First-principles data

Task: estimate the r2SCAN result for ZrNiB2 (No. 62).
Answer: calculated band-gap energy 0.00 eV

Q: What does PBEsol, at 300 K with vibrations give for Hf3Nb2Ge3C (No. 193)?
A: The atomic volume at 300 K with phonon contributions (PBEsol) is 15.96 Å3/atom.

Q: What does HSE06 give for HoNbO4 (C2/c) (remark: 4f levels left out)?
A: The calculated band-gap energy is 5.23 eV.
As measured, HoNbO4 (C2/c) has a band gap of 4.9 eV (monoclinic fergusonite, powder, 300 K, diffuse reflectance).

Q: What does diffusion Monte Carlo on cohesion (with LDA's fixed nodes) give for ScAlO3 perovskite (Pnma)?
A: The DMC atomization energy per atom is 6.74 eV per atom.

Task: estimate the r2SCAN, averaged at 300 K result for KTlBi2S4 (No. 10).
Answer: avg. m_h* 0.28 m0

Q: What does PBEsol give for gallium phosphide (+1.2% equibiaxial strain in (001))?
A: The ρ_calc is 4.109 g cm⁻³, the average nearest-neighbor distance ⟨d_NN⟩ is 2.365 Å, the shortest center-to-vertex distance in the Ga coordination polyhedron is 2.365 Å, the distance from Ga to its farthest first-shell neighbor is 2.365 Å and the strain component in the direction normal to (001) is -1.169 %.
In experiments on unstrained GaP (zinc blende, F-43m), the density is 4.138 g/cm³.

Task: estimate the PBEsol result for YScGaN3 (P3m1).
Answer: average volume per atom 11.6 Å3/atom

Q: What does PBE give for tungsten monoboride (No. 225)?
A: The ρ_calc is 14.48 g cm⁻³, the E_coh is 7.47 eV per atom and the N(E_F) is 0.52 per eV per atom.
In experiments on WB (tetragonal, I41/amd), the density is 15730 kg/m³ and the cohesive energy is 7.73 eV per atom (atomization energy from thermochemical data at 298 K).